According to DFT (LDA), thiourea (CH₄N₂S) phase VI (at 6 GPa) has a calculated smallest direct gap of 2.780 eV.
According to DFT-HSE06, BaBiSbO₆ (space group P312) has a calculated smallest direct gap of 3.475 eV.
According to DFT-PBEsol, magnesium metagermanate (MgGeO₃) (space group R32) has a calculated smallest direct gap of 3.088 eV. When MgGeO3 (Pbca) is measured, the optical gap is 5.68 eV (polycrystal, 295 K, diffuse reflectance).
According to DFT-r2SCAN, hafnium titanate (HfTiO₄) (space group Pmn2₁) (on the lattice of HfZrO4) has a calculated smallest direct gap of 1.627 eV.
At the DFT-HSE06 level, ZnCd₄Se₅ (space group I-4) shows a calculated smallest direct gap of 1.697 eV.
According to HISS, Pb3SnS4 (space group C2/m) has a calculated smallest direct gap of 0.631 eV.
According to HSE06+D3, magnesium sulphide (MgS) (space group P4/nmm) has a calculated smallest direct gap of 3.748 eV.
According to BLYP, NaHg₂GaS₄ (space group I-42m) (on the lattice of AgHg2GaS4) has a calculated smallest direct gap of 0.837 eV.
At the GLLB-SC level, C18H12F4 (space group P-1) (+2% uniaxial strain along [010]) shows a calculated smallest direct gap of 2.453 eV.
According to DFT-r2SCAN, Mg₂Zn₂S₃Te (space group P3m1) (at 2 GPa) has a calculated smallest direct gap of 0.691 eV.
At the DFT-r2SCAN level, HgZn₃SeTe₃ (space group R3m) (on the lattice of HgZn3STe3) shows a calculated smallest direct gap of 0.317 eV.
According to DFT-HSE06, Ga₅AlAs₆ (space group P31m) has a calculated smallest direct gap of 1.459 eV.
According to r²SCAN0, antiperovskite Ca3SnO (space group Pm-3m) (+1.5% biaxial strain in the (110) plane) has a calculated smallest direct gap of 1.207 eV, an energy relative to the unstrained cell of 4.633 meV/atom and a mean in-plane stress, positive in tension of 2.164 GPa.
According to DFT-HSE06, antifluorite magnesium silicide has a calculated smallest direct gap of 2.580 eV. As measured, it has a smallest direct gap of 2.17 eV.
According to DFT-PBEsol, CsAlTe₂ (space group C2/c) has a calculated smallest direct gap of 2.275 eV.
At the DFT-HSE06 level, Mg2AsI (space group R3m) shows a calculated smallest direct gap of 2.088 eV.
At the HSE06+D3(BJ) level, Bi4SSeTe4 (space group Pm) shows a calculated smallest direct gap of 1.176 eV.
At the PBEsol+D3 level, InGa₄As₄Sb(0 1 0) (space group Imm2) (8.3 Å film) shows a calculated smallest direct gap of 0.780 eV.
According to GFN1-xTB (tight binding), Pt₈SeS₇ (space group P1) (-1.6% uniaxial strain along [010]) (remark: doubtful: the gap is so narrow that the bands may be crossed or inverted) has a calculated smallest direct gap of 0.342 eV.
At the PBEsol0 level, In₄Al₂P₃Sb₂As (space group R3) (-1.5% biaxial strain in the (10-10) plane) shows a calculated smallest direct gap of 1.082 eV.
At the LAK level, Zr2PbGeS6Se2 (space group Cm) shows a calculated smallest direct gap of 0.962 eV.
According to DFT-PBEsol, NaHCl₂ (space group Pnnm) (+1.5% uniaxial strain along [010]) has a calculated smallest direct gap of 5.512 eV.
At the DSH level, KNaAsH (space group P3m1) shows a calculated smallest direct gap of 2.315 eV.
At the DFT-r2SCAN level, α-SnS (space group Pnma) (-2.25% biaxial strain in the (001) plane) shows a calculated smallest direct gap of 1.370 eV. In the lab, unstrained SnS (alpha-SnS, orthorhombic Pnma) shows a smallest direct gap of 1.39 eV (single crystal, 27 K, spectroscopic ellipsometry).
According to HSEsol, Cs3RbK2As2 (space group P3m1) has a calculated smallest direct gap of 0.654 eV.
According to PBE0, CdTeMoO₆ (space group P-42₁m) (+1% uniaxial strain along [110]) has a calculated smallest direct gap of 5.172 eV. Experimentally, unstrained CdTeMoO6 (tetragonal, P-421m) has a band gap of 3.59 eV.
According to DFT-HSE06, La₃LuSc₂O₉ (space group P3m1) has a calculated smallest direct gap of 4.464 eV.
At the DFT-HSE06 level, Na₂AgTlF₆ (space group R3) (-3% biaxial strain in the (11-20) plane) shows a calculated smallest direct gap of 2.883 eV, an energy relative to the unstrained cell of 5.383 meV/atom and a mean in-plane stress, positive in tension of -1.665 GPa.
According to DFT-HSE06, r-BN (space group R3m) (-3% uniaxial strain along [11-20]) has a calculated smallest direct gap of 6.166 eV. When BN (hexagonal (layered), P63/mmc) is measured, the smallest direct gap is 6.42 eV (film, 300 K, photocurrent excitation spectroscopy).
According to DFT-PBEsol, NaAgF₂ (space group P6₃/mmc) has a calculated smallest direct gap of 1.686 eV.
According to DFT-r2SCAN, Al₂PSb (space group R3m) (on the lattice of Ga2PSb) has a calculated smallest direct gap of 0.969 eV.
At the mTASK level, YBiO₄(0 0 1) (space group P2/c) (5.4 Å film) shows a calculated smallest direct gap of 2.865 eV.